Simulation summary

crystal	symmetry	case	method	remark	result	experimental value
SrBiBS4	C2/m	-1.2% biaxial strain in the (100) plane	DD-r²SCANH	-	calculated smallest direct gap 2.996 eV	-
Ag2 Te3	Fdd2	+1.8% shear strain between [001] and [100]	HSE06 hybrid DFT	-	calculated smallest direct gap 0.950 eV	-
1T-PtS2	-	at 1.5 GPa	HSE06+D3(BJ)	-	calculated smallest direct gap 1.372 eV	-
O6 Si2 Sn1	Ima2	-	DFT-LDA	-	calculated smallest direct gap 3.227 eV	-
Cl4 N1 Re1	I4	-	HISS	-	calculated smallest direct gap 2.532 eV	-
tungstenite (WS2)	P63/mmc	+2% uniaxial strain along [1-100]	HSE06+D3(BJ)	-	calculated smallest direct gap 2.126 eV	WS2 (P63/mmc): smallest direct gap = 1.97 eV (roughly, as the A exciton's energy, at an unstated temperature, by spectroscopic ellipsometry, on exfoliated multilayer flakes)
In2Al4Sb3As3	P3m1	-	r2SCAN meta-GGA	doubtful: the gap is so narrow that the bands may be crossed or inverted	calculated smallest direct gap 0.096 eV	-
Bi1 O4 V1	C2/m	on the lattice of InVO4	HSE06 hybrid DFT	-	calculated smallest direct gap 3.205 eV	-
Mg2PbS3	P-3m1	-1% biaxial strain in the (0001) plane	DFT (PBEsol)	-	calculated smallest direct gap 1.949 eV	-
B2 O6 Sn1 Zr1	R-3	on the lattice of SnB2TiO6	HSE06 hybrid DFT	-	calculated smallest direct gap 3.978 eV	-
beta-NaFeO2-type ZnGeN2	-	+0.75% uniaxial strain along [100]	DFT (PBEsol)	-	calculated smallest direct gap 1.791 eV	unstrained ZnGeN2 (Pna21): band gap = 3.4 eV (photoluminescence)
Cd1 Pb1 Se2	Pmc21	-	r2SCAN meta-GGA	-	calculated smallest direct gap 2.053 eV	-
Al1 Nb1 O4	F-43m	at 6 GPa	DD-r²SCANH	-	calculated smallest direct gap 9.296 eV	-
In1 P1 Se1 Sn1	P3m1	-	TASK	-	calculated smallest direct gap 0.887 eV	-
O5 Sr4 Zn1	I4	on the lattice of Ca4ZnO5	HSE06 hybrid DFT	-	calculated smallest direct gap 4.876 eV	-
Au1 Li1 Mo1 O4	I-4	-	DD-r²SCANH	-	calculated smallest direct gap 4.250 eV	-
Ga1 In3 N7 Sc3	R3m	+0.5% biaxial strain in the (0001) plane	HSE06 hybrid DFT	-	calculated smallest direct gap 2.055 eV	-
Bi2 Ge1 O5	Cmc21	+1.5% biaxial strain in the (100) plane	HSE06 hybrid DFT	-	calculated smallest direct gap 3.735 eV	Bi2 Ge1 O5 (orthorhombic, Cmc21): optical gap = 3.35 eV (powder, nanostructure, from absorption edge near 370 nm, nanosheet microflowers, UV-vis diffuse reflectance)
Ba1 S1 Se2	P-421m	-3% uniaxial strain along [100], other dimensions held	HSE06 hybrid DFT	-	calculated smallest direct gap 1.921 eV; energy relative to the unstrained cell 4.173 meV/atom; uniaxial stress, positive in tension -1.643 GPa	-
Cs2K3NaH4F2	C2	-	DD-PBE0	-	calculated smallest direct gap 6.163 eV	-
Br6 C2 Se1	P21/m	at 3 GPa	B3LYP	-	calculated smallest direct gap 1.881 eV	-
MgZnS2	I-42d	-	DD-r²SCANH	-	calculated smallest direct gap 4.792 eV	-
Na1 Sb1 Sn1	R3m	-	HSE06 hybrid DFT	-	calculated smallest direct gap 0.587 eV	-
Br6 Cs2 K1 Y1	Fm-3m	+3.6% biaxial strain in the (001) plane, other dimensions held	B3PW91	-	calculated smallest direct gap 5.747 eV	-